With r²SCAN, we obtain for CLi₂N₂ [I4/mmm] (under biaxial strain of +3% in the (001) plane, other dimensions fixed) a m_e* of 0.75 m_e.
Calculations on LiTiPtIn [F-43m] with r²SCAN yield a density of 9.56 g/cc, an energy relative to competing phases of -63 meV/atom and a cohesive energy (E_coh) of 4.34 eV per atom.
Calculations on the neutral V(In) defect in Ag₃Au₃In₂ [P2] (32-atom host supercell, chemical potentials taken from the elemental phases) with PET-MAD-S 1.6 (machine-learned potential) yield a formation energy E_f of 0.33 eV.
Calculations on Be₄NaP₃ [P4/mmm] (temperature: 300) with PET-MAD, anharmonic (SCPH), on a structure that the potential relaxed and DFT didn't yield a MLIP-based SCPH lowest static phonon frequency of the superlattice at 300 K of 1 cm⁻¹, a static ω of the softest cell-doubling phonon (T = 300 K, SCPH, ML potential) of 1 cm⁻¹, a lowest static optical phonon frequency at Γ, if that mode is polar (SCPH, ML potential, 300 K) of 80 cm⁻¹, a σ^A(300 K) from SCPH using an ML potential of 0.28 and a SCPH phonon free energy at 300 K using a machine learning interatomic potential of 33.4 meV/atom.
With DD-r²SCANH with spin-orbit coupling, we obtain for Au₂Ba₃O₆ [C2/m] an E_g^dir − E_g (DD-r2SCANH) of 0.00 eV.
As measured, CaNi2 (Fd-3m) has a = 7.252 Å (cubic Laves phase, powder XRD). With GGA-PBEsol, we obtain for C15 CaNi2 [Fd-3m] a density of 5.916 g/cc, a mean nearest-neighbour (NN) spacing of 2.644 angstrom, a cell length a of 7.071 angstrom and a mean Ni-site bond distance (CN = 6) of 2.500 angstrom.
With GGA-PBE, we obtain for CoGa₂Hf₃Sc₃ [P6̄2m] a density of 8.04 g/cc, an energy relative to competing phases of 27 meV/atom, a cohesive energy (E_coh) of 5.04 eV per atom and a N(E_F) of 1.48 per eV per atom.
Calculations on HfTaNb2N4 [P-6m2] with PET-MAD-S 1.6 (machine-learned potential) yield a minimum optical phonon frequency ω_min at the Γ point (imaginary modes negative) of 90.62 cm⁻¹.
Calculations on RaRuPdSb2 [P4/nmm] with r²SCAN yield a net magnetization of 0.00 μB per atom.
With r²SCAN, we obtain for AlNiTa [Cmcm] a density of 10.66 g/cc, an energy relative to competing phases of -1 meV/atom, a cohesive energy (E_coh) of 5.89 eV per atom and a N(E_F) of 0.48 per eV per atom.
With GGA-PBE, we obtain for As₂CNb₃ [P6₃/mmc] a volume of 15.5 Å^3/atom.
With r²SCAN, we obtain for ε-TiH2 [I4/mmm] (+1.12% shear strain between [001] and [110]) (remark: without LO-TO splitting) a highest phonon wavenumber at q = 0 (without LO–TO splitting) of 1411 cm⁻¹.
With HSE, we obtain for F₈Lu₂Pb [P1̄] a calculated energy band gap of 6.64 eV.
Calculations on BeS₂Zn [P4̄m2] with GGA-PBEsol yield a minimum optical phonon frequency ω_min at the Γ point (imaginary modes negative) of 142.5 cm⁻¹.
With HSE, we obtain for O₂SeZn₃ [Cmc2₁] a calculated E_g^dir of 2.32 eV, a density of 5.73 g/cc and an energy relative to competing phases of 80 meV/atom.
With PBEsol, harmonic, we obtain for Ge₂Pd₂Tb [I4/mmm] a maximum lattice vibrational frequency at the PBEsol level of 280 cm⁻¹, a PBEsol minimum phonon frequency ω_min (negative if imaginary, otherwise set to 0) of 0 cm⁻¹, a lowest Γ-point optical phonon frequency (PBEsol, negative if imaginary) of 81 cm⁻¹, a normalized first moment of the Ge partial phonon DOS (PBEsol) of 179 cm⁻¹, a DFT-PBEsol per-axis ⟨u²⟩^(1/2) of Ge at T = 298 K of 0.092 angstrom and a DFT-PBEsol per-axis ⟨u²⟩^(1/2) of Ge at T = 0 K of 0.0414 angstrom.
With HSE, we obtain for CaIn₂Te₄ [Cccm] a calculated energy band gap of 1.53 eV.
Calculations on LiBiSe2 [Fdd2] with r²SCAN, of the electrons alone, at long wavelengths yield a Δn of 1.640 and a n of 4.433.
With r²SCAN, we obtain for BLiN₄Si₂ [Pmc2₁] a density of 3.23 g/cc, an energy relative to competing phases of 192 meV/atom and a cohesive energy (E_coh) of 5.68 eV per atom.
Calculations on BiC₂LiO₆ [P2₁/m] with r²SCAN yield a formation energy of -1.57 eV per atom.
With GGA-PBEsol, we obtain for Pb2SeS [P4/mmm] a density of 8.031 g/cc, a mean nearest-neighbour (NN) spacing of 3.006 angstrom, an average distance from Se to its 6 nearest neighbors of 3.006 angstrom and an average distance from S to its 6 nearest neighbors of 3.006 angstrom.
Calculations on the (001) facet of wulfenite (MoO₄Pb) (15.4 Å thick film) with RPBE yield a calculated minimum vertical band gap of 2.831 eV.
Calculations on CeGaI [P3̄m1] with r²SCAN+rVV10 yield a formation energy of -1.21 eV per atom.
With r²SCAN+rVV10 with independent particles and HSE06's gap, at 589 nm, we obtain for GaITe [Pmn2₁] a Δn at 589 nm (for hν < direct E_g) of 0.142 and a sub-direct-gap refractive index n(589 nm) of 2.85.
Calculations on B₃Re₆W [P6₃mc] with r²SCAN yield a modulus of rigidity (G) of 152 GPa and a Young's modulus of 401 GPa.
With GGA-PBEsol, we obtain for Al2PSb [P3m1] (at 2 GPa) a minimum optical phonon frequency ω_min at the Γ point (imaginary modes negative) of 57.81 cm⁻¹.
With HSE, we obtain for RbAlF4 [P4/mmm] a calculated energy band gap of 9.50 eV.
With GGA-PBEsol, we obtain for TiRuNiSi2 [I-4m2] a bulk elastic modulus of 191 GPa.
With GGA-PBE, we obtain for Pd2HfGa [Fm-3m] a net magnetization of 0.00 μB per atom.
Calculations on NiPdS₂ [P4̄m2] with r²SCAN yield a density of 5.55 g/cc, a cohesive energy (E_coh) of 4.11 eV per atom and a N(E_F) of 0.12 per eV per atom.
In the lab, Si0.5Ge0.5 (alloy, amorphous) shows an optical gap of 1.45 eV (film, hydrogenated a-Si,Ge:H, about 50 at.% Ge, glow discharge, Tauc plot). With GW (G0W0 from LDA), we obtain for wurtzite GeSi [P6₃mc] a calculated energy band gap of 0.82 eV.
With r²SCAN, we obtain for Al₂Au₄Sc₃ [Amm2] a density of 9.76 g/cc, an energy relative to competing phases of 19 meV/atom, a cohesive energy (E_coh) of 4.48 eV per atom and a N(E_F) of 0.57 per eV per atom.